- marcasite-type FeSe2 (space group Pnnm), at 4 GPa: PET-OMAD-S (machine-learned potential) min. optical phonon freq. at Γ (imag. as negative) 141.2 cm-1, mean linear thermal expansivity at room temperature 8.908 ×10⁻⁶ K⁻¹, Grüneisen parameter at room temperature 1.576, isobaric heat capacity at room temperature 68.37 J/(mol K), entropy at 298.15 K 76.92 J/(mol K) [experimental value: FeSe2 (Pnnm) at ambient pressure: heat capacity = 72.9 J/(mol K) (298.15 K, quoted from a thermodynamic data assessment), standard entropy = 86.8 J/(mol K) (298.15 K)]